Computed values

| formula | space group | case | functional | remark | result | experimental value |
|---|---|---|---|---|---|---|
| hcp Re | - | at 4 GPa | GGA-PBEsol | - | density of states N(E) averaged over approximately EF ± 0.2 eV 0.836 states/eV per atom; ⟨vF⟩ 5.611 10⁵ m/s; VRH shear modulus G 190.2 GPa; E_Hill 495.7 GPa; elastic constant C11 682.7 GPa; elastic constant C12 320.6 GPa | Re (P63/mmc) at ambient pressure: C11 612.5 GPa (single crystal, 300 K); Re (hcp, P63/mmc) at ambient pressure: shear modulus 181 GPa, Young's modulus 469 GPa; Re (hexagonal, P63/mmc) at ambient pressure: C12 277 GPa (single crystal, 293 K, ultrasonic) |
| BaCoSnTe4 | I-4 | - | GGA-PBEsol | doubtful | density of states N(E) averaged over approximately EF ± 0.2 eV 0.226 states/eV per atom; spin polarization near the Fermi level -73.41 % | - |
| gamma-CuTi-type TiAg | - | +3% biaxial strain in (001), no Poisson relaxation | revPBE | - | density of states N(E) averaged over approximately EF ± 0.2 eV 0.474 states/eV per atom; avg. in-plane stress (+ = tension) 5.633 GPa | - |
| alpha-Hf | - | at 2 GPa | GGA-PBE | - | density of states N(E) averaged over approximately EF ± 0.2 eV 0.775 states/eV per atom; ⟨vF⟩ 3.587 10⁵ m/s | - |
| BaAg2As2 | I4/mmm | using the BaPd2As2 cell parameters | GGA-PBE | - | density of states N(E) averaged over approximately EF ± 0.2 eV 0.354 states/eV per atom | - |
| LaAlGe | I41md | +1.2% biaxial strain in the (001) plane | revPBE | doubtful | density of states N(E) averaged over approximately EF ± 0.2 eV 0.274 states/eV per atom | - |
| delta-TiH2 | Fm-3m | at 2 GPa | GGA-PBEsol | - | density of states N(E) averaged over approximately EF ± 0.2 eV 0.554 states/eV per atom; ⟨vF⟩ 1.969 10⁵ m/s; direction-averaged Drude plasma frequency 2.979 eV; directionally averaged resistivity–mean free path product 10.61 10⁻¹⁶ Ω m² | - |
| NiCuAl | P3m1 | - | GGA-PBE | - | density of states N(E) averaged over approximately EF ± 0.2 eV 0.539 states/eV per atom; ⟨vF⟩ 4.845 10⁵ m/s | - |
| SnWS2Se2 | P2/m | - | LDA (VWN) | - | density of states N(E) averaged over approximately EF ± 0.2 eV 0.409 states/eV per atom | - |
| HfZrTi2N4 | I-4m2 | - | r2SCAN+SOC | - | density of states N(E) averaged over approximately EF ± 0.2 eV 0.386 states/eV per atom | - |
| ScPd3 | Pm-3m | using the YPd3 cell parameters | GGA-PBEsol | - | density of states N(E) averaged over approximately EF ± 0.2 eV 0.755 states/eV per atom; ⟨vF⟩ 3.409 10⁵ m/s; VRH shear modulus G 51.69 GPa; E_Hill 133.7 GPa; elastic constant C11 154.0 GPa; elastic constant C12 84.80 GPa | - |
| VTaC2 | P4/mmm | - | GGA-PBEsol | - | density of states N(E) averaged over approximately EF ± 0.2 eV 0.491 states/eV per atom; ⟨vF⟩ 5.310 10⁵ m/s; VRH shear modulus G 228.8 GPa; E_Hill 557.0 GPa; elastic constant C11 632.6 GPa; elastic constant C12 235.4 GPa | - |